{"formula": "Cu2WO4", "sg": "P-1", "case": "(001) surface, ending in half a plane of Cu over CuO", "xc": "DFT (r2SCAN)", "unoccupied surface-state depth (E_c − E_ss) [eV]": 0.20, "mean in-plane tensile surface stress [N/m]": -1.6}
{"formula": "Ba4Ge5Si2", "sg": "P2/m", "xc": "DFT (r2SCAN)", "E_form [eV per atom]": -0.51}
{"formula": "Hf₂Mn₄Ga₃C₃", "sg": "#15", "xc": "DFT (r2SCAN)", "volume [Å³ per atom]": 12.5}
{"formula": "In₃Ga₂P₄As", "sg": "#119", "xc": "DFT (PBEsol)", "E_form [eV per atom]": -0.25}
{"formula": "Cu₉Fe₉S₁₆", "sg": "#111", "xc": "DFT (r2SCAN)", "400–700 nm absorption cross section per volume of a sphere in water in the small-particle limit [μm²/μm³]": 25, "700–1350 nm absorption cross section per volume of a sphere in water in the small-particle limit [μm²/μm³]": 3.5}
{"formula": "Zr2FeNiIr2Al2", "sg": "P-4m2", "xc": "DFT (r2SCAN)", "resistivity–mean free path product along the worst axis [×10⁻¹⁶ Ω m²]": 25.3}
{"formula": "ScNbO4", "sg": "I41/amd", "case": "on the lattice of ScVO4", "xc": "hybrid DFT (HSE06)", "calculated E_g [eV]": 5.29, "experimental value": "unstrained ScNbO4 (monoclinic wolframite-type, P2/c): band gap 4.8 eV (powder, UV-vis diffuse reflectance)"}
{"formula": "Sr₂CaP₄", "sg": "#43", "case": "(101) facet", "xc": "DFT (r2SCAN)", "surface energy γ [J/m²]": 0.65}
{"formula": "YRhZnSi", "sg": "#62", "case": "non-spin-polarized", "xc": "DFT (r2SCAN)", "ρ [g/cc]": 6.87, "cohesion energy [eV per atom]": 4.74, "Fermi-level density of states [per eV per atom]": 0.432}
{"formula": "wolframite-type FeWO₄", "xc": "r²SCAN+D3", "remark": "D3 may have made this false", "local spin moment on Fe [μ_B]": 3.37, "experimental value": "ordered moment 4.75 μB (for Fe, 30 K, neutron powder diffraction)"}
{"formula": "TlN₂F", "sg": "#8", "xc": "r²SCAN+rVV10 shifted to the HSE06 gap", "long-wavelength limit of the optical refractive index n_∞": 1.72, "high-frequency dielectric constant ε_∞": 2.95, "RI at 589 nm": 1.77, "zero-frequency electronic birefringence Δn(0)": 0.146, "optical birefringence at 589 nm": 0.167, "V_d": 19}
{"formula": "VCd12", "sg": "Im-3", "xc": "DFT (r2SCAN)", "average DOS within approximately ±0.4 eV of the Fermi level [states/eV per atom]": 0.431, "spin polarization P close to the Fermi level [%]": 12.94, "highest spin moment of any atom [μ_B]": 2.716}
{"formula": "AgSc6S4", "sg": "Cmcm", "xc": "DFT (r2SCAN)", "volume [Å³ per atom]": 19.1}
{"formula": "Co₂Zn₂B", "sg": "#127", "xc": "DFT (r2SCAN)", "electronic DOS at the Fermi energy [per eV per atom]": 0.11}
{"formula": "Pr₂MoB₂O₉", "sg": "#2", "xc": "DFT (r2SCAN)", "K_0 [GPa]": 88}
{"formula": "IrPdCuGa", "sg": "#216", "case": "(001)-plane biaxial strain: +2%", "xc": "rev-vdW-DF2", "calculated E_g [eV]": 0.00}
{"formula": "Cs₆Rb₃AuO", "sg": "#40", "xc": "DFT (r2SCAN)", "calculated E_g [eV]": 0.00}
{"formula": "ordered Ta₀.₅Nb₀.₅Fe", "sg": "#123", "xc": "DFT (r2SCAN)", "site-projected magnetic moment of Ta [μ_B]": -0.35, "site-projected magnetic moment of Nb [μ_B]": -0.36, "site-projected magnetic moment of Fe [μ_B]": 1.69}
{"formula": "CdS", "sg": "#136", "case": "-3.6% uniaxial strain parallel to [110]", "xc": "DFT (PBEsol)", "lowest ω_opt(Γ) (< 0 if imaginary) [cm^-1]": 11.87}
{"formula": "brownmillerite Sr₂In₂O₅", "case": "point defect N_O", "xc": "r²SCAN+rVV10, against HSE06's band edges", "ionization energy of the deepest defect level, measured from the nearer band edge [eV]": 0.99, "E_C − E_D [eV]": 1.90, "acceptor charge transition level referenced to the VBM [eV]": 1.33, "classical capture barrier height in the configuration coordinate diagram [eV]": 0.07, "acceptor-related photoluminescence band maximum ħω_max [eV]": 0.50}
{"formula": "Cu₅ZnSi", "sg": "#123", "xc": "G0W0 from r²SCAN", "G0W0 quasiparticle lifetime of electrons 2 eV above the Fermi level [fs]": 10.8, "inelastic mean free path of electrons at 2 eV from one-shot GW [nm]": 11.6, "inelastic mean free path of electrons at 5 eV from one-shot GW [nm]": 3.1, "quasihole lifetime at 2 eV from one-shot GW [fs]": 18.1, "hole IMFP at 2 eV (G0W0) [nm]": 6.5}
{"formula": "CsBaPS₄", "sg": "#62", "case": "holes", "xc": "r²SCAN + spin-orbit coupling", "peak relaxation-time-normalized power factor at 300 K [×10¹⁰ W/(m K² s)]": 12, "peak relaxation-time-normalized power factor at 600 K [×10¹⁰ W/(m K² s)]": 18, "peak relaxation-time-normalized power factor at 900 K [×10¹⁰ W/(m K² s)]": 22}
{"formula": "HfAlB₄", "sg": "#71", "xc": "DFT (r2SCAN)", "Re(ε) at 633 nm": 3.9, "imaginary dielectric function ε_2(633 nm)": 18}
{"formula": "Mg2C3", "sg": "C2/m", "case": "-1.5% biaxial strain in the (100) plane", "xc": "PET-MAD-S 1.6 (machine-learned potential)", "remark": "without LO-TO splitting", "highest-frequency Γ mode without LO–TO splitting [cm^-1]": 1755}
{"formula": "CuN₃", "sg": "#141", "xc": "hybrid DFT (HSE06)", "calculated E_g [eV]": 2.04, "experimental value": "CuN3 (I41/a): band gap 4.17 eV"}
{"formula": "NdRu2O5", "sg": "Pnma", "xc": "DFT (r2SCAN)", "volume [Å³ per atom]": 11.4}
{"formula": "scheelite-type SrMoO₄", "sg": "#88", "xc": "vdW-DF2", "hole effective mass (harmonic mean over directions) [mₑ]": 2.837}
{"formula": "Cs3Pb2F7", "sg": "I4/mmm", "xc": "DFT (r2SCAN)", "Cs 5p PDOS per atom integrated over occupied states": 5.9, "VBM-referenced center of mass of the occupied Cs 5p partial DOS [eV]": -7.88, "Pb 6s PDOS per atom integrated over occupied states": 1.9, "VBM-referenced center of mass of the occupied Pb 6s partial DOS [eV]": -5.59, "Pb 6p PDOS per atom integrated over occupied states": 0.7, "VBM-referenced center of mass of the occupied Pb 6p partial DOS [eV]": -4.58}
{"formula": "Rb₂Bi₂(SeO₃)₃F₂", "sg": "#8", "case": "point defect Cl_O, at (0.31, 0.22, 0.04) on the 4b Wyckoff position", "xc": "r²SCAN with HSE06 band edges", "remark": "further charges may be stable", "unpaired-electron count n_unp at a net charge of +1": 0.00, "unpaired-electron count n_unp at a net charge of 0": 1, "unpaired-electron count n_unp at a net charge of -1": 0.00}
{"formula": "rock-salt CaTe", "xc": "r²SCAN+D3", "volume [Å³ per atom]": 31.8, "experimental value": "volume 31.93 Å³/atom (diffraction)"}
{"formula": "ordered BaTe₀.₂₅Se₀.₇₅", "sg": "#47", "xc": "r²SCAN+rVV10", "elastic shear modulus [GPa]": 22.1, "elastic modulus [GPa]": 55.6, "Poisson's ratio": 0.26, "ρ [g/cc]": 5.01, "hydrostatic bulk modulus [GPa]": 38.1, "elastic anisotropy index Aᵁ": 1.2}
{"formula": "AgSb₂F₁₂", "sg": "#2", "case": "F 1s core level", "xc": "hybrid DFT (HSE06)", "binding energy below the valence band edge [eV]": 679.95}